Simulation summary

When hexagonal TbHg2 (space group P6/mmm) is calculated with r²SCAN+D4, the bulk modulus is 77 GPa.
When monoclinic YCuZn11 (space group C2/m) is calculated with DFT (r2SCAN), the bulk modulus is 98 GPa.
We ran r²SCAN+U+rVV10 on CsNaFe2I8 (space group P-3) and found that its bulk modulus is 12 GPa.
When NdNiSi2 (space group Cmcm) is calculated with DFT (r2SCAN), the bulk modulus is 122 GPa.
When rhombohedral InGaAl5As7 (space group R3m) is calculated with hybrid DFT (HSE06), the bulk modulus is 72 GPa.
We ran DFT (r2SCAN) on tetragonal MnAl3 (space group I4/mmm) and found that its bulk modulus is 80 GPa.
We ran DFT (r2SCAN) on hexagonal ScV3B8 (space group P6/mmm) and found that its bulk modulus is 266 GPa.
We ran DFT (r2SCAN) on triclinic Sr4Sn4O11 (space group P1) and found that its bulk modulus is 100 GPa.
We ran hybrid DFT (HSE06) on KHgCl3 (space group Pm-3m) and found that its bulk modulus is 33 GPa.
We ran DFT (PBEsol) on orthorhombic K2Li2ZrTe4 (space group C222) and found that its bulk modulus is 14 GPa.
When Ca2SnS4 (space group P21/m) is calculated with DFT (r2SCAN), the bulk modulus is 57 GPa.
We ran DFT (r2SCAN) on monoclinic ordered In0.25Ga0.75N (space group Cm) and found that its bulk modulus is 177 GPa.
When tetragonal LiCrTiO4 (space group P4_122) is calculated with r²SCAN+U, the bulk modulus is 137 GPa.
When Hf2TcSi2 (space group P4/mbm) is calculated with DFT (r2SCAN), the bulk modulus is 183 GPa.
We ran r²SCAN+rVV10 on orthorhombic Bi2O3 (space group Pnma) and found that its bulk modulus is 31 GPa. In experiments on Bi2O3 (alpha, monoclinic, P21/c), the bulk modulus is 85.4 GPa (powder, 300 K, high-pressure synchrotron XRD).
We ran DFT (r2SCAN) on Hf5SnN8 (space group F-43m) and found that its bulk modulus is 221 GPa.
We ran r²SCAN+rVV10 on Cs2Cu3Au3S4 (space group P-1) and found that its bulk modulus is 18 GPa.
When tetragonal CeY2In3 (space group P4/mmm) is calculated with PET-OMat-S (machine-learned potential), the bulk modulus is 51 GPa.
We ran DFT (r2SCAN) on dolomite CaMg(CO3)2 (space group R-3) and found that its bulk modulus is 99 GPa. Measurements on CaMg(CO3)2 (R-3) find a bulk modulus of 94.1 GPa (dolomite, single crystal, high-pressure single-crystal X-ray diffraction).
When cubic NaAg3HfS4 (space group P-43m) is calculated with DFT (r2SCAN), the bulk modulus is 34 GPa.
When fingerite (Cu11V6O26) is calculated with r²SCAN+U, the bulk modulus is 79 GPa.
When tetragonal MnFeCo2Ir2Ga2 (space group P-4m2) is calculated with DFT (r2SCAN), the bulk modulus is 210 GPa.
We ran PET-OMat-S (machine-learned potential) on monoclinic RhSnTe (space group P2_1/c) and found that its bulk modulus is 91 GPa.
We ran DFT (r2SCAN) on cubic SbIr7 (space group Fm-3m) and found that its bulk modulus is 328 GPa.
We ran DFT (r2SCAN) on tetragonal SrMg4Ge3 (space group P4/mmm) and found that its bulk modulus is 54 GPa.
When hexagonal Ti3Ni3GeSi2 (space group P-62m) is calculated with DFT (r2SCAN), the bulk modulus is 179 GPa.
When tetragonal ScAu6Zn (space group P4/mmm) is calculated with hybrid DFT (HSE06), the bulk modulus is 130 GPa.
We ran PET-OMat-S (machine-learned potential) on SrRu3Ga2 (space group P6/mmm) and found that its bulk modulus is 127 GPa.
When Ba2TmCu4O8 (space group Cmmm) is calculated with DFT (r2SCAN), the bulk modulus is 119 GPa.
When tetragonal NbF4 (space group I4/mmm) is calculated with r²SCAN+rVV10, the bulk modulus is 57 GPa.
When orthorhombic Ba6Pd2Ge (space group Fmmm) is calculated with r²SCAN+rVV10, the bulk modulus is 18 GPa.
We ran DFT (r2SCAN) on Sc3V2Si3 (space group P63/mcm) and found that its bulk modulus is 101 GPa.